Simulation summary

## AuPd<sub>2</sub>InSn<sub>2</sub> [P-3m1]
PET-OMat-S (machine-learned potential) results
volume: 20.5 Å³/atom

## YPd<sub>2</sub>Ga [P6<sub>3</sub>/mmc], under 9 GPa
DFT-HSE06 results
volume: 17.5 Å³/atom

## magnesium selenide [R3m], uniaxial [1-100] strain of +3%
DFT-PBEsol results
volume: 26.4 Å³/atom

## Ti<sub>10</sub>Mn<sub>8</sub>FeRu [I4/mmm]
DFT-r2SCAN results
remark: doubtful
volume: 13.7 Å³/atom

## La<sub>4</sub>NiPd<sub>3</sub>Zn<sub>2</sub> [Cm]
DFT-PBEsol results
volume: 21.5 Å³/atom

## Rb<sub>2</sub>TiP<sub>2</sub> [Ibam]
r2SCAN+rVV10 results
volume: 31.3 Å³/atom

## C8H7BrO2 [P-1]
PET-OMat-S+D3(BJ) (machine-learned potential) results
volume: 10.4 Å³/atom
experimental value: volume 10.70 Å³/atom (173 K, diffraction)

## LiO<sub>2</sub>I [C2/c]
DFT-PBEsol results
volume: 13.6 Å³/atom

## RhCu [P4mm]
DFT-HSE06 results
volume: 12.9 Å³/atom

## PaOs<sub>3</sub>B [Pm-3m]
r2SCAN+rVV10 results
volume: 14.8 Å³/atom

## AlBiO4 [Cmmm]
OFR2 results
volume: 11.3 Å³/atom

## zinc-blende CdTe [F-43m], -0.5% uniaxial strain along [111]
rMS-RPBEl results
volume: 35.7 Å³/atom
experimental value: unstrained CdTe (F-43m): volume 34.01 Å³/atom (diffraction)

## RaMgBiH [P3m1]
r2SCAN+rVV10 results
volume: 28.0 Å³/atom

## NbV2Se6 [P-31m]
r2SCAN+rVV10 results
volume: 21.4 Å³/atom

## Nb<sub>x</sub>Cr<sub>1−x</sub>Si<sub>2</sub> (x = 0.222) [P6<sub>2</sub>22], randomly substituted solid solution
DFT-r2SCAN results
volume: 12.3 Å³/atom

## tetragonal tungsten disilicide
revPBE+D3 results
volume: 13.0 Å³/atom
experimental value: volume 13.48 Å³/atom (diffraction)

## Na<sub>2</sub>Cu<sub>2</sub>PoO<sub>6</sub> [C2/m]
r2SCAN+U results
volume: 13.0 Å³/atom

## aluminum sulfide [Pnma]
DFT-r2SCAN results
volume: 20.7 Å³/atom

## BaCu<sub>2</sub>P<sub>4</sub> [I4/mmm]
SOGGA results
volume: 18.3 Å³/atom

## Ni<sub>4</sub>PtAl [C2/m]
DFT-r2SCAN results
volume: 11.8 Å³/atom

## Cd<sub>2</sub>Hg<sub>3</sub>STe<sub>4</sub> [R3m]
AM05 results
volume: 33.0 Å³/atom

## K<sub>2</sub>BeSe<sub>2</sub> [Ibam]
r2SCAN+rVV10 results
volume: 26.2 Å³/atom

## Ba<sub>3</sub>SrNb<sub>2</sub>O<sub>9</sub> [P-3m1]
r2SCAN+D3(BJ)+SOC results
volume: 15.5 Å³/atom
experimental value: Ba3SrNb2O9 (P63/mmc): volume 16.33 Å³/atom (diffraction)

## LaIn<sub>5</sub> [Cmmm]
r2SCAN+rVV10 results
volume: 26.2 Å³/atom

## RbNa2NpI6 [R3]
r2SCAN+U results
volume: 44.2 Å³/atom

## Mg2Zn3Se3Te2 [R3m]
SevenNet-0 (machine-learned potential) results
volume: 27.4 Å³/atom

## C<sub>8</sub>H<sub>40</sub>N<sub>4</sub>O<sub>16</sub>P<sub>4</sub> [P2<sub>1</sub>/c]
r2SCAN+rVV10 results
volume: 8.0 Å³/atom

## CsRb2PaS4 [C2/m]
r2SCAN+rVV10 results
volume: 31.3 Å³/atom

## InGa<sub>4</sub>AlP<sub>6</sub> [P3m1]
HISS results
volume: 20.9 Å³/atom

## Sr<sub>2</sub>RhZn [Amm2]
DFT-r2SCAN results
volume: 28.3 Å³/atom

## Ni<sub>2</sub>SiP [P2<sub>1</sub>/c]
DFT-r2SCAN results
volume: 12.1 Å³/atom

## Na<sub>2</sub>TlBiBr<sub>6</sub> [R3]
DFT-r2SCAN results
volume: 34.1 Å³/atom